Task: estimate the r2SCAN+U result for cubic RbMnF3.
Answer: bulk modulus 69 GPa
Measurements on it find a bulk modulus of 67.5 GPa (perovskite, 300 K, adiabatic, ultrasonic pulse).

Q: What does PBEsol, from the optical spectrum give for Li2Y3O5 (space group C2/m) (wavelength: 633, thickness: 200)?
A: The intraband plasma energy ħω_p is 3.15 eV.

Task: estimate the PET-MAD-S 1.6 (machine-learned potential) result for HfMo3N4 (space group P-6m2).
Answer: lowest optical phonon frequency at Γ (imaginary shown as negative) 96.22 cm⁻¹

Q: What does DFT-r2SCAN give for AlB2-type LuB2?
A: The N(E) within ~0.2 eV of EF is 0.261 states/eV per atom and the ⟨vF⟩ is 7.241 10⁵ m/s.

Task: estimate the DFT-r2SCAN result for La4BiO4(SO4)(OH)S2 (space group Pm, monoclinic).
Answer: theoretical density 5.59 g/cc and cohesive energy Ec 5.65 eV atom⁻¹

Q: What does an optimally tuned hybrid with spin-orbit coupling give for Ra2LuSbO6 (space group Fm-3m, cubic)?
A: The theoretical Eg is 5.69 eV.

Q: What does r2SCAN+rVV10 give for SrBi2O4 (space group R-3m, rhombohedral)?
A: The volume per atom is 19.1 Å³ per atom.

Task: estimate the a learned potential, on a structure that the potential relaxed and DFT didn't result for Na2Ge17 (space group Fd-3m).
Answer: V_MLIP (MLIP-relaxed geometry, not DFT-relaxed) 23.90 Å³ per atom, ΔEf with both energy and relaxation from an ML potential instead of DFT 0.030 eV atom⁻¹ and MLP-predicted formation energy with respect to competing phases for a structure relaxed by the MLP only, without DFT 63 meV per atom

Task: estimate the DFT-PBEsol result for antifluorite Li2Se (+1.5% biaxial strain in the (001) plane).
Answer: volume per atom 17.9 Å³ per atom
Experimentally, unstrained Li2Se (Fm-3m) has a volume of 18.05 Å³/atom (diffraction).

Task: estimate the DFT-r2SCAN result for ScAg2Al (space group Fm-3m, cubic).
Answer: theoretical density 6.77 g/cc, formation energy ΔEcp relative to the most competing phases -11 meV per atom, cohesive energy Ec 3.67 eV atom⁻¹ and N(EF) 0.37 per eV per atom

Task: estimate the SevenNet-0 (machine-learned potential) result for beta-Sn (+4.5% biaxial strain in the (001) plane).
Answer: ΔE vs. the undeformed cell 20.97 meV per atom and average in-plane normal stress (+ tensile, − compressive) 2.381 GPa

Q: What does linear response in r2SCAN give for Li3Hg3Nb2O4 (space group P-3m1, trigonal)?
A: The EPC constant λ calculated with r2SCAN is 0.49.